Mg5Pd [P-62m] / DFT-r2SCAN / Wulff shape elongation: 1.2 / flatness of the minimum-surface-energy crystal shape: 1 / percentage of total facet area from the dominant form in the equilibrium morphology: 41 % / surface energy weighted by Wulff facet area fractions: 0.80 J/m2 / E_f of a 5 nm nanoparticle: -0.105 eV/atom / ECS sphericity: 0.96
ErPaN2Se [#107] / DFT-r2SCAN / per-atom electron population of the occupied N(2p) states: 3.8 / normalized first moment of the occupied N 2p projected density of states about the VBM: -2.31 eV / per-atom electron population of the occupied Se(4p) states: 4.7 / normalized first moment of the occupied Se 4p projected density of states about the VBM: -1.72 eV
MnIrPt6 [#12] / r2SCAN+SOC / MAE density: 3.38 MJ/m³ / E_MCA: 2.5 meV per magnetic atom
americium (Am) [#194] / DFT-r2SCAN / unscreened free-carrier plasma energy ħω_p: 2.42 eV / smallest principal value of unscreened ħω_p: 2.32 eV / lowest volume plasmon energy Ep: 8.32 eV / fraction of incident sunlight absorbed by an opaque specimen: 42 % / T_lum (film thickness 10 nm): 23 % / width of the energy range where the principal components of Re ε differ in sign: 0.00 eV
Sc2Ta3C4 [C2/m], (001) surface, 13.7 Å film / DFT-PBEsol / workfunction: 2.65 eV
YFeIn4 [#63] / DFT-r2SCAN / per-atom electron population of the occupied In(5p) states: 2.1 / EF-referenced center of mass of the occupied In 5p partial DOS: -3.28 eV
TbWB4 [#55] / DFT-r2SCAN / square root of the per-axis mean-square displacement (MSD) of Tb at 298 K: 0.051 Å / square root of the per-axis mean-square displacement (MSD) of W at 298 K: 0.041 Å / square root of the per-axis mean-square displacement (MSD) of B at 298 K: 0.060 Å
Sr3Mg2Au3Sn [#38] / DFT-r2SCAN / width of the energy range where the principal components of Re ε differ in sign: 0.00 eV / average interband dielectric loss factor ε″ over the 800–2500 nm band: 38
C6H16F2N4O2 [#1] / r2SCAN+rVV10 shifted to the HSE06 gap / refractive index n at 31° from [010] (λ = 589 nm): 1.53 / principal refractive index at 589 nm (axis nearly normal to the ab plane): 1.60 / RI at 589 nm (vibration direction 27° from a): 1.63
cubic boron monoarsenide / HSE06+SOC / intrinsic electrical conductivity divided by the relaxation time at 900 K: 0.00022 ×10¹⁸ per Ω m s
amorphous NiTaAlSi (atomic ratio Ni:Ta:Al:Si = 55:20:10:15) / DFT-r2SCAN (remark: a learned potential made the glass) / harmonic vibrational heat capacity per unit mass at 500 K: 0.319 kJ/(kg K) / harmonic vibrational heat capacity per unit mass at 600 K: 0.322 kJ/(kg K)
HfZnAl2 [P4/mmm] / DFT-r2SCAN / B0: 116 GPa
NbGaSi [#63] / DFT-r2SCAN / DOS at EF: 0.22 per eV per atom
KMg4Sb3 [#123] / r2SCAN+rVV10 / density-of-states mass of conduction electrons: 0.42 m_0 / conduction-band effective DOS at 300 K: 6.9e+18 cm^-3 / energy separation to the next conduction band: 0.88 eV / mh*: 0.55 m_0 / density of states effective mass of holes: 1.4 m_0 / VB effective density of states at 300 K: 4.2e+19 cm^-3
Ba2Ca2P2S [#139] / r2SCAN+SOC / spin splitting of the valence band: 0.00 meV / α (VB spin splitting): 0.00 eV Å / magnitude of the conduction-band spin splitting: 0.00 meV / CB spin-splitting coefficient α: 0.00 eV Å
TiRu2RhAl2 [#65] / DFT-HSE06 / DOS within ~0.2 eV of EF: 0.240 states/eV per atom / modulus of rigidity (Hill average): 126.1 GPa / Young's modulus (Voigt–Reuss–Hill average): 319.8 GPa / ν (Hill average): 0.268 / longitudinal sound velocity vl (polycrystalline): 6.904 km/s / polycrystalline transverse sound velocity: 3.886 km/s
ordered Hf0.75Zr0.25O2 [#2], aluminum-on-hafnium substitution, on the 2i (0.22, 0.21, 0.98) site / DFT-HSE06 / charge-state transition level (+/-) referenced to the VBM: 1.00 eV / charge-state transition level (+/-) under the CBM: 4.51 eV
NiPt3Se4 [#69] / SevenNet-l3i5 (machine-learned potential) / cell volume per atom: 21.3 Å³ per atom
(S8)3(AsI3) [#160] / DFT-r2SCAN / cell volume per atom: 29.9 Å³ per atom; vs measured: volume 27.84 Å³/atom (diffraction)
B2CSe [#122] / MACE-MPA-0 (machine-learned potential) / cell volume per atom: 10.2 Å³ per atom
ordered Ba0.5Sr0.5GaSi [#164] / DFT-r2SCAN / shortest Ga–Si bond length: 2.43 Å / shortest Sr–Si bond length: 3.36 Å / shortest Ba–Ga bond length: 3.50 Å
Ni7Ge [#187] / AM05 / enthalpy of formation: -0.14 eV/atom
MgCdC3 [#10], 1/1 SL / DFT-PBEsol / cell volume per atom: 12.0 Å³ per atom
full-Heusler TiRu2Ge / DFT-HSE06 / lowest optical phonon frequency at Γ (imaginary shown as negative): 212.8 1/cm
rhombohedral CuAlO2(01-12) with a Pt2Te3(0001) overlayer / r2SCAN+rVV10 / minimum interfacial distance: 2.97 Å / interface dipole: 0.11 eV
CsAgBe2F6 [#15] / DFT-r2SCAN / E_hull: 32 meV per atom / cohesive energy: 4.60 eV/atom / calculated density: 4.23 g/cc
Ba2CaRuO6 [I4/m] / DFT-PBEsol (remark: not the ground state) / lowest optical phonon frequency at Γ (imaginary shown as negative): 32.33 1/cm
KLaTl2I6 [#146] / G0W0+BSE (remark: doubtful) / lowest direct exciton binding energy: 0.926 eV / lowest bright exciton energy: 4.284 eV / real part of the complex refractive index at 589 nm with excitonic effects: 2.033
TaNi4Be [P4/nmm] / DFT-r2SCAN / calculated density: 10.77 g/cc / energy relative to the most stable decomposition products: 6 meV per atom / cohesive energy: 5.44 eV/atom / density of states at the Fermi level: 0.31 per eV per atom
BiInO4 [#65] / DFT-HSE06 / calculated Eg^dir: 0.94 eV / calculated density: 8.12 g/cc / energy relative to the most stable decomposition products: 55 meV per atom
KScSiS4 [P21] / r2SCAN shifted to the HSE06 gap / direct-transition absorption onset at α = 1 × 10⁴ cm⁻¹: 3.55 eV / calculated energy difference ΔE (absorption onset minus band gap): 0.16 eV / direct-transition absorption onset at α = 10 × 10⁴ cm⁻¹: 3.90 eV / coefficient of direct absorption for 589 nm light: 0.00 per μm / maximum theoretical PV efficiency for a 0.5-micrometer-thick absorber (direct absorption only): 1.1 %
Sr2Cu(BO3)2 [#12] / DFT-r2SCAN / mean force-constant self-term for Sr: 114 N/m / mean force-constant self-term for Cu: 238 N/m / mean force-constant self-term for B: 610 N/m / mean force-constant self-term for O: 302 N/m